| Crystal | Symmetry | Case | observed | Method | Remark | Result |
|---|---|---|---|---|---|---|
| CsBi₂CuBr₈ | P-1, triclinic | - | - | r2SCAN+rVV10 | - | energy above the ground-state hull 87 meV atom⁻¹; atomisation energy per atom 2.71 eV atom⁻¹; theoretical density 4.73 g/cm³; formation energy with SOC -0.829 eV atom⁻¹ |
| Ag₇SnSe₆ | R3, rhombohedral | - | - | r²SCAN | - | EFG tensor eigenvalue Vzz for Sn -0.66 ×10²¹ V/m²; tin electric field gradient (EFG) asymmetry parameter 0.00 |
| LiC6 | P6/mmm | - | - | r²SCAN | - | interband ε2 at 0.5 eV 4.9; interband ε2 at 0.75 eV 1.2; interband ε2 at 1 eV 0.49; interband ε2 at 1.25 eV 0.23; interband ε2 at 1.5 eV 0.12; interband ε2 at 2 eV 0.07 |
| Ga₃BP₄ | R3m, rhombohedral | - | - | GFN1-xTB (tight binding) | - | frequency of the lowest Γ-point optical mode (negative values denote imaginary frequencies) 59.76 1/cm |
| Rb₂Hg₂PdBr₄Cl₄ | C2/m, monoclinic | - | - | r2SCAN+rVV10 | - | EFG tensor eigenvalue Vzz for Rb -2.17 ×10²¹ V/m²; rubidium electric field gradient (EFG) asymmetry parameter 0.57; magnitude of the Rb quadrupole coupling constant 7.00 MHz; position of the highest-frequency peak in the rubidium NQR spectrum 3.69 MHz; EFG tensor eigenvalue Vzz for Cl 16.1 ×10²¹ V/m²; chlorine electric field gradient (EFG) asymmetry parameter 0.28 |
| AgTaO3 | R-3c | interstitial Ag | - | r2SCAN with HSE06 band edges | - | PL FWHM (300 K, electron capture, initial charge +2) 0.62 eV |
| Sr₂Zn₂In₃ | Cmcm, orthorhombic | - | - | r²SCAN | - | abs. cross section per particle volume (small sphere in water, 400–700 nm) 17 μm²/μm³; abs. cross section per particle volume (small sphere in water, 700–1350 nm) 5.9 μm²/μm³ |
| Na₂PdP₂O₇ | C2/c, monoclinic | 600 K | - | r²SCAN | - | median mean free path of heat carriers 7.1 nm; median group speed of heat-conducting phonon modes 2.3 km/s; median heat-carrier lifetime 2.5 ps |
| Ba₂ZnIn₃Sn₄ | P-4m2, tetragonal | - | - | r²SCAN | - | calculated bandgap 0.00 eV |
| Rb₂TiBr₅Cl | I4mm, tetragonal | - | - | r2SCAN+rVV10 | - | magnitude of the Ti quadrupole coupling constant 7.48 MHz; position of the highest-frequency peak in the titanium NQR spectrum 1.60 MHz; EFG tensor eigenvalue Vzz for Cl 7.00 ×10²¹ V/m²; chlorine electric field gradient (EFG) asymmetry parameter 0.00; magnitude of the Cl quadrupole coupling constant 13.8 MHz; position of the highest-frequency peak in the chlorine NQR spectrum 6.91 MHz |
| ErIrGe | Pnma, orthorhombic | - | - | r²SCAN | - | Bader volume averaged over Er sites 14.8 Å^3; Bader volume averaged over Ir sites 23.3 Å^3; Bader volume averaged over Ge sites 16.5 Å^3 |
| HgCd₅O₆ | C2/m, monoclinic | 300 K | - | r²SCAN | - | κL along a 4.1 W m⁻¹ K⁻¹; κph ∥ b 3.9 W m⁻¹ K⁻¹; c-axis phonon thermal conductivity kph 4.0 W m⁻¹ K⁻¹ |
| CH₈GaN | C2/c, monoclinic | - | - | r2SCAN+rVV10 | - | E_f -0.14 eV atom⁻¹ |
| La₅Co₂B₆ | R-3m, rhombohedral | - | - | r²SCAN | metallic, and in good metals electrons carry most of the heat | ratio of bulk to shear moduli (K/G) 1.30; longitudinal elastic wave velocity (vl) 4.78 km/s; vt 2.95 km/s; average sound velocity 3.25 km/s; characteristic Debye temperature Θ 376 K; κL,min 0.90 W m⁻¹ K⁻¹ |
| BiCu₃O₆ | Cmmm, orthorhombic | - | - | r²SCAN | - | bulk modulus K 164 GPa |
| LaRh(010) | Cmcm, orthorhombic | top layer La, then Rh | - | r²SCAN | - | E_surf 0.70 J m-2 |
| CsPdAlF₆ | Pnma, orthorhombic | - | - | r²SCAN | - | minimum aluminum–fluorine bond distance d_min 1.80 Å; minimum palladium–fluorine bond distance d_min 2.14 Å; minimum cesium–fluorine bond distance d_min 3.00 Å |
| BiCu₃S₃ | P2₁2₁2₁, orthorhombic | point defect V_Cu, lattice site 4a (0.13 0.36 0.91), growth environment most favourable for its incorporation | - | r2SCAN with HSE06 band edges | - | formation energy for EF in the middle of the band gap 0.07 eV |
| Fr₂HgPdCl₆ | I4/mmm, tetragonal | - | - | r2SCAN+rVV10 | - | minimum palladium–chlorine bond distance d_min 2.33 Å; minimum mercury–chlorine bond distance d_min 2.35 Å; minimum francium–chlorine bond distance d_min 3.73 Å |
| CsTmZnTe3 | Cmcm | Zr on Tm's site | - | HSE06 | 4f levels left out | (+/0) thermodynamic transition level above the valence band edge 1.13 eV; (+/0) thermodynamic transition level below the conduction band edge 0.95 eV; (0/-) thermodynamic transition level above the valence band edge 1.98 eV; (0/-) thermodynamic transition level below the conduction band edge 0.11 eV |
| MgTe₂ | Pnnm, orthorhombic | - | MgTe2 (Pa-3): volume 28.89 Å³/atom (diffraction) | r2SCAN+rVV10 | - | average volume per atom 30.0 A^3/atom |
| CoPTe | P21/c | (010) surface, 11.5 Å film | - | PET-OMat-S (machine-learned potential) | - | E_surf 0.83 J m-2 |
| MgMoF6 | P-31c | +1.6% biaxial strain in the (0001) plane | - | HSE06 | - | calculated bandgap 2.22 eV |
| CuMgF₄ | I4/mcm, tetragonal | - | - | r²SCAN | - | E_f -2.76 eV atom⁻¹ |